Simulation summary

With HSE06 hybrid DFT, we obtain for Rh2Se [Cmcm, No. 63] a calculated energy gap of 0.00 eV.
Calculations on Y2Hf2Ir3(10-11) surface [R-3m, No. 166] (3.9 Å film) with HISS yield a calculated energy gap of 0.00 eV.
As measured, AgInSe2 (I-42d) has a band gap of 1.18 eV. Calculations on chalcopyrite silver indium selenide [I-42d, No. 122] with r²SCAN+D4 yield a calculated energy gap of 0.41 eV.
Calculations on Ca4AgCd3 [R-3m, No. 166] with r2SCAN meta-GGA yield a calculated energy gap of 0.00 eV.
Calculations on CaTiN2 [Pmmn, No. 59] with DD-RSH-CAM yield a calculated energy gap of 2.03 eV.
With HISS, we obtain for BaPt2As [I-42d, No. 122] (at 0.5 GPa) a calculated energy gap of 0.00 eV.
Measurements on Nb2SiTe4 (monoclinic layered, P21/c) find a band gap of 0.3 eV (single crystal, 77 K, ARPES). With HSE06 hybrid DFT, we obtain for Nb2SiTe4 [P-1, No. 2] a calculated energy gap of 0.37 eV.
Calculations on TiGeO4 [Cmmm, No. 65] with r2SCAN meta-GGA yield a calculated energy gap of 1.70 eV.
With r2SCAN meta-GGA, we obtain for BaAu2 [P6/mmm, No. 191] a calculated energy gap of 0.00 eV.
Calculations on Ir2InGa2 [P4/mbm, No. 127] with r2SCAN meta-GGA yield a calculated energy gap of 0.00 eV.
Calculations on Li2AlBS4 [I-4, No. 82] with r2SCAN meta-GGA yield a calculated energy gap of 3.50 eV.
With r2SCAN meta-GGA, we obtain for TlFeS2 [C2/m, No. 12] a calculated energy gap of 1.22 eV.
Calculations on LuInW2O8 [P-3m1, No. 164] with HSE06 hybrid DFT yield a calculated energy gap of 5.27 eV.
Calculations on Sr4Ag(001) surface [I4/m, No. 87] (4.0 Å film) with rev-vdW-DF2 yield a calculated energy gap of 0.00 eV.
Calculations on La4OsPtBr2 [P2/m] with r²SCAN+rVV10 yield a calculated energy gap of 0.00 eV.
With r2SCAN meta-GGA, we obtain for TaNb3Ga2C2 [P3m1, No. 156] a calculated energy gap of 0.00 eV.
With HSE06 hybrid DFT, we obtain for C7H3Br2N [C2/m, No. 12] a calculated energy gap of 4.13 eV.
With HSE06 hybrid DFT, we obtain for AlPaVO6 [P312, No. 149] a calculated energy gap of 2.75 eV.
With HSE06 hybrid DFT, we obtain for CrV3S8 [P-6m2, No. 187] a calculated energy gap of 0.00 eV.
Calculations on LiRhGeO4 [Imma, No. 74] with HSE06 hybrid DFT yield a calculated energy gap of 3.68 eV.
Measurements on unstrained Mg2SiO4 (forsterite, Pnma) find a band gap of 8.8 eV. Calculations on Mg2SiO4 [P-3m1] (-1.2% uniaxial strain along [1-100]) with HSE06 hybrid DFT yield a calculated energy gap of 6.70 eV.
With HSE06 hybrid DFT, we obtain for Li5NbO5 [C2/m, No. 12] a calculated energy gap of 4.63 eV.
Experimentally, YGe2 (phase not stated) has a band gap of 0 eV (a metal, no gap). With AM05, we obtain for YGe2 [P6/mmm] a calculated energy gap of 0.00 eV.
With HSE06 hybrid DFT, we obtain for ordered Hf0.875Zr0.125O2 [I-4m2, No. 119] a calculated energy gap of 6.23 eV.
Calculations on the (0001) surface of Ti2Pt3Zn2 [R-3m] (13.2 Å film) with DFT (PBEsol) yield a calculated energy gap of 0.00 eV.
With HSE06 hybrid DFT, we obtain for BaHg2F8 [C2] a calculated energy gap of 2.24 eV.
Calculations on La3RhZn3Ge2 [P-62m] with r2SCAN meta-GGA yield a calculated energy gap of 0.00 eV.
Calculations on LiTlGeF6 [P312] with HSE06 hybrid DFT yield a calculated energy gap of 6.22 eV.
Calculations on Th(BH4)3 [Fm-3c, No. 226] with HSE06 hybrid DFT yield a calculated energy gap of 0.00 eV.
With GW (G0W0@r²SCAN), we obtain for Cs2SeCl6 (cesium hexachloroselenate) [Fm-3m, No. 225] a calculated energy gap of 4.31 eV.
Experimentally, GaF3 (R-3c) has a band gap of 9.8 eV. With G0W0@HSE06, we obtain for rhombohedral gallium fluoride (on the r2SCAN structure) a calculated energy gap of 10.84 eV.
Calculations on K4P2O6·4H2O [Cc] with HSE06 hybrid DFT yield a calculated energy gap of 6.01 eV.